DFT results

r²SCAN gives WMoRu2 (space group Pmmm, no. 47) a lowest zone-center optical phonon frequency (negative if imaginary) of 93.48 cm^-1, an orientation-averaged linear thermal expansion coefficient αL(300 K) of 7.612 ×10⁻⁶ K⁻¹, a Grüneisen γ(300 K) of 2.572, a heat capacity Cp at 300 K of 99.68 J/(mol K) and an entropy (298.15 K) of 142.92 J/(mol K).
r²SCAN predicts that LaPt4ZnAl2 (space group R-3m, no. 166) has a ΔE_hull of 33 meV atom⁻¹, a cohesive energy (E_coh) of 5.45 eV/atom, a N(EF) of 0.35 per eV per atom, a bare electronic specific heat coefficient γ of 6.72 mJ/(mol K²), a ρ_calc of 12.23 g/cm3 and a SOC-corrected formation energy of -1.006 eV/atom.
r²SCAN predicts that Na2YOsO6 (space group P21/c) has a ΔE_hull of 18 meV atom⁻¹, a cohesive energy (E_coh) of 5.20 eV/atom, a N(EF) of 0.32 per eV per atom, a bare electronic specific heat coefficient γ of 7.6 mJ/(mol K²), a ρ_calc of 5.58 g/cm3 and a SOC-corrected formation energy of -2.064 eV/atom.
r²SCAN gives AgAlO2 (space group Pna2_1, no. 33) a vib. entropy (50 K) of 13.6 J/(mol K), a vib. entropy (100 K) of 33.6 J/(mol K), a vib. entropy (200 K) of 67.6 J/(mol K), a vib. entropy (298 K) of 94.4 J/(mol K), a vib. entropy (600 K) of 153.2 J/(mol K) and a vib. entropy (1000 K) of 201.2 J/(mol K).
PBEsol+DMFT predicts that TaNi2P2 (space group P-3m1, no. 164) has a Sommerfeld coefficient of 6.515 mJ/(mol K²).
PBEsol+DMFT predicts that anti-CdI2-type Ti2O has a Sommerfeld coefficient of 3.024 mJ/(mol K²).
r²SCAN predicts that MgPd3Au2 (space group Cmmm) has a ΔE_hull of 0.0 meV atom⁻¹, a cohesive energy (E_coh) of 3.89 eV/atom, a N(EF) of 0.32 per eV per atom, a bare electronic specific heat coefficient γ of 4.56 mJ/(mol K²), a ρ_calc of 12.82 g/cm3 and a SOC-corrected formation energy of -0.419 eV/atom.
Experimentally, ZnSe (P63mc) has a volume of 22.39 Å³/atom (diffraction) and a density of 5.266 g/cm³ (wurtzite). Experimentally, ZnSe (F-43m) has a bulk modulus of 64.9 GPa (polycrystal, ultrasonic pulse-echo overlap) and a heat capacity of 51.4 J/(mol K). r²SCAN predicts that wurtzite ZnSe (space group P63mc) has a volume V at T = 300 K of 22.96 Å3/atom, a theoretical density at a temperature of 300 K of 5.22 g/cm3, a static-lattice bulk modulus of 65 GPa, a volumetric elastic modulus at 0 K of 64 GPa, a volumetric elastic modulus at 300 K of 63 GPa and a Cp(300 K) of 47.6 J/(mol K).
HSE06, harmonic, at constant volume predicts that CrO2 (space group Pnma) has a heat capacity at 298 K in the harmonic approximation (HSE06) of 51.6 J/(mol K).
Experiment gives CaRh2P2 (I4/mmm) a Sommerfeld coefficient of 10.7 mJ/(mol K²) (by heat capacity, on single crystals). r²SCAN gives CaRh2P2 (space group I4/mmm) a ΔE_hull of 32 meV atom⁻¹, a cohesive energy (E_coh) of 5.01 eV/atom, a N(EF) of 0.63 per eV per atom, a bare electronic specific heat coefficient γ of 7.45 mJ/(mol K²) and a ρ_calc of 6.57 g/cm3.
r²SCAN predicts that CrPd9Te2 (space group P4/mmm) has a ΔE_hull of 75 meV atom⁻¹, a cohesive energy (E_coh) of 3.91 eV/atom, a N(EF) of 0.80 per eV per atom, a bare electronic specific heat coefficient γ of 22.7 mJ/(mol K²), a ρ_calc of 10.89 g/cm3 and a SOC-corrected formation energy of -0.155 eV/atom.
Measurements on BaPd5 (P6/mmm) find a density of 9.66 g/cm³ (CaCu5 type, X-ray density, X-ray powder diffraction). r²SCAN gives BaPd5 (space group P6/mmm, no. 191) a ΔE_hull of 0.0 meV atom⁻¹, a cohesive energy (E_coh) of 4.12 eV/atom, a N(EF) of 0.91 per eV per atom, a bare electronic specific heat coefficient γ of 12.84 mJ/(mol K²) and a ρ_calc of 9.58 g/cm3.
r²SCAN predicts that HfZr2C3 (space group P-3m1) has a heat capacity at 50 K and constant volume of 12.6 J/(mol K), a heat capacity at 100 K and constant volume of 43.2 J/(mol K), a heat capacity at 200 K and constant volume of 87.6 J/(mol K), a heat capacity at 298 K and constant volume of 112.8 J/(mol K), a heat capacity at 600 K and constant volume of 138.6 J/(mol K) and a heat capacity at 1000 K and constant volume of 145.2 J/(mol K).
PBEsol+DMFT gives V4AuC2P (space group P-6m2, no. 187) (using the Ta4AuC2P cell parameters) a Sommerfeld coefficient of 20.424 mJ/(mol K²).
r²SCAN gives CsCdP3O9 (space group Pnma, no. 62) a vib. entropy (50 K) of 41 J/(mol K), a vib. entropy (100 K) of 104 J/(mol K), a vib. entropy (200 K) of 209 J/(mol K), a vib. entropy (298 K) of 291 J/(mol K), a vib. entropy (600 K) of 479 J/(mol K) and a vib. entropy (1000 K) of 640 J/(mol K).
r²SCAN gives LaNi2Si (space group Cmcm, no. 63) a ΔE_hull of 40 meV atom⁻¹, a cohesive energy (E_coh) of 5.10 eV/atom, a N(EF) of 0.67 per eV per atom, a bare electronic specific heat coefficient γ of 6.32 mJ/(mol K²) and a ρ_calc of 6.87 g/cm3.
PBEsol+DMFT gives Ni3Pb (space group Pm-3m) (on the lattice of Pt3Pb) a Sommerfeld coefficient of 12.584 mJ/(mol K²).
r²SCAN gives NaBa3PaO6 (space group R-3c, no. 167) a heat capacity at 50 K and constant volume of 72 J/(mol K), a heat capacity at 100 K and constant volume of 147 J/(mol K), a heat capacity at 200 K and constant volume of 217 J/(mol K), a heat capacity at 298 K and constant volume of 243 J/(mol K), a heat capacity at 600 K and constant volume of 265 J/(mol K) and a heat capacity at 1000 K and constant volume of 271 J/(mol K).
PBEsol+DMFT predicts that NbCo4Ag5 (space group P4/mmm) has a Sommerfeld coefficient of 317.4 mJ/(mol K²).
PBEsol+DMFT gives the (11-20) surface of CoPdCuSn (space group P3m1, no. 156) (t_film = 5.8 Å) a Sommerfeld coefficient of 45.68 mJ/(mol K²).
PBEsol+DMFT predicts that Ta2V2CN3 (space group Pm, no. 6) has a Sommerfeld coefficient of 12.800 mJ/(mol K²).
r²SCAN predicts that Sm3GaO6 (space group Cmc2_1, no. 36) has a heat capacity at 50 K and constant volume of 35 J/(mol K), a heat capacity at 100 K and constant volume of 90 J/(mol K), a heat capacity at 200 K and constant volume of 164 J/(mol K), a heat capacity at 298 K and constant volume of 200 J/(mol K), a heat capacity at 600 K and constant volume of 235 J/(mol K) and a heat capacity at 1000 K and constant volume of 244 J/(mol K).
PBEsol+DMFT predicts that CaMn2P2 (space group P-3m1) has a Sommerfeld coefficient of 63.90 mJ/(mol K²).
r²SCAN gives Be4Si2O7(OH)2 (space group Cmc2_1, no. 36) a heat capacity at 50 K and constant volume of 12 J/(mol K), a heat capacity at 100 K and constant volume of 54 J/(mol K), a heat capacity at 200 K and constant volume of 148 J/(mol K), a heat capacity at 298 K and constant volume of 223 J/(mol K), a heat capacity at 600 K and constant volume of 337 J/(mol K) and a heat capacity at 1000 K and constant volume of 381 J/(mol K).
r²SCAN predicts that CoNiRhIr (space group R3m, no. 160) has a ΔE_hull of 77 meV atom⁻¹, a cohesive energy (E_coh) of 5.43 eV/atom, a N(EF) of 0.86 per eV per atom, a bare electronic specific heat coefficient γ of 8.08 mJ/(mol K²), a ρ_calc of 13.59 g/cm3 and a SOC-corrected formation energy of 0.047 eV/atom.
r²SCAN predicts that RhPtZnAl (space group P4mm, no. 99) has a ΔE_hull of 36 meV atom⁻¹, a cohesive energy (E_coh) of 4.91 eV/atom, a N(EF) of 0.28 per eV per atom, a bare electronic specific heat coefficient γ of 2.60 mJ/(mol K²), a ρ_calc of 11.84 g/cm3 and a SOC-corrected formation energy of -0.848 eV/atom.
PBEsol+DMFT predicts that Ru5Rh3 (space group Im-3m, no. 229) (using the Ru5Co3 cell parameters) has a Sommerfeld coefficient of 61.440 mJ/(mol K²).
r²SCAN predicts that Ag3AuS2 (space group I4_132, no. 214) has a heat capacity at 50 K and constant volume of 79.2 J/(mol K), a heat capacity at 100 K and constant volume of 114.0 J/(mol K), a heat capacity at 200 K and constant volume of 136.8 J/(mol K), a heat capacity at 298 K and constant volume of 143.4 J/(mol K), a heat capacity at 600 K and constant volume of 148.2 J/(mol K) and a heat capacity at 1000 K and constant volume of 148.8 J/(mol K).
r²SCAN gives Ca2LaZn9 (space group R-3m, no. 166) a ΔE_hull of 18 meV atom⁻¹, a cohesive energy (E_coh) of 2.09 eV/atom, a N(EF) of 0.42 per eV per atom, a bare electronic specific heat coefficient γ of 11.9 mJ/(mol K²) and a ρ_calc of 5.99 g/cm3.
PBEsol+DMFT gives VB4 (space group C2/m, no. 12) a Sommerfeld coefficient of 4.450 mJ/(mol K²).
r²SCAN predicts that BaV6O11 (space group P6_3/mmc, no. 194) has a ΔE_hull of 1 meV atom⁻¹, a cohesive energy (E_coh) of 6.19 eV/atom, a N(EF) of 0.37 per eV per atom, a bare electronic specific heat coefficient γ of 15.5 mJ/(mol K²) and a ρ_calc of 5.33 g/cm3.
PBEsol+DMFT gives CsCl-type RuSi (space group Pm-3m, no. 221) a Sommerfeld coefficient of 0.470 mJ/(mol K²).